Computed values

[r2SCAN meta-GGA] K2PbZr3O8 (space group R3m): energy separation ΔE to the next valence band = 0.42 eV
[DFT (PBEsol)] Cr₃Se₄ (space group P1̄), +1.5% biaxial strain parallel to (001): magnetization M = 0.00 μB/atom
[HISS] ErZrCo₂ (space group Fm3̄m): magnetization M = 1.08 μB/atom
[r2SCAN meta-GGA] Sr₃Ag₃Au₈ (space group Immm): interband imaginary permittivity ε″ at 3 eV = 6.8, interband imaginary permittivity ε″ at 5 eV = 4.5
[r2SCAN with HSE06's shift] amorphous Si₂₀Te₂₇S₅₃ (at.%) (remark: a learned potential made the glass): refractive index at 1550 nm = 2.525
[r2SCAN meta-GGA] Mn3Pd12Cu (space group P4/mmm): Pd–Cu nearest-neighbor distance = 2.72 Å, distance between nearest palladium atoms = 2.72 Å, Mn–Pd nearest-neighbor distance = 2.75 Å
[HSE06 hybrid DFT] Ti3IBr7 (space group P1): size of the largest magnetic moment inside any titanium atomic sphere = 1.45 μ_B
[HSE06 + SOC] LiTaO3 (space group Cmcm), holes: thermopower S with 1e+18 carriers/cm³ at room temperature = 664 μV/K, thermopower S with 1e+19 carriers/cm³ at room temperature = 466 μV/K, thermopower S with 1e+20 carriers/cm³ at room temperature = 271 μV/K, thermopower S with 1e+21 carriers/cm³ at room temperature = 104 μV/K
[r2SCAN meta-GGA] Ca₂InNbO₆ (space group P2₁/c): E_hull = 0.0 meV per atom, cohesive energy per atom = 5.91 eV atom⁻¹, ρ = 5.11 g/cm3
[r2SCAN meta-GGA] GdLu₇O₁₂ (space group I2₁2₁2₁), 600 K: wavenumber below which vibrational modes carry 50% of the heat current = 47 cm^-1, wavenumber below which vibrational modes carry 90% of the heat current = 116 cm^-1
[r2SCAN+D4] Sc₂GeI₂ (space group R3̄m): magnetization M = 0.00 μB/atom
[r2SCAN meta-GGA] Au₂GaSn (space group Pmmn): unscreened free-carrier plasma energy ħω_p = 6.58 eV, lowest bare plasma energy over all polarisations = 5.99 eV, lowest-energy plasmon = 12.15 eV, −ε_1/ε_2 at 633 nm = 0.91, solar absorptance α_s (opaque) = 23 %, light transmittance τ_v of a 10 nm layer = 17 %
[rev-vdW-DF2] HfGeTe₄ (space group Cmc2₁), under an applied pressure of 1.5 GPa: volume per atom = 28.0 A^3/atom [lab value: HfGeTe4 (Cmc21) at ambient pressure: volume = 29.03 Å³/atom (290 K, diffraction)]
[DFT-LDA] Sn2SeTe, sheet: ionization potential (IP) = 4.13 eV
[r2SCAN meta-GGA] Hf₉Ni₁₁ (space group I4/m): cell length a = 9.811 Å, length of lattice vector c = 6.383 Å, ρ = 12.17 g/cm3, average nearest-neighbor distance = 2.610 Å, shortest Ni–X distance (X in the first shell) = 2.589 Å, distance from Ni to its farthest first-shell neighbor = 3.092 Å [lab value: a = 9.801, c = 6.532 Å (polycrystal, powder XRD)]
[r2SCAN+rVV10 with HSE06 band edges] CdZn3Se4 (space group P-4m2), F on Se's site, site 2g at 0 0.5 0.14 (remark: further charges may be stable): photoluminescence linewidth at room temperature for recombination of a valence-band hole with the defect in charge state -1 = 0.37 eV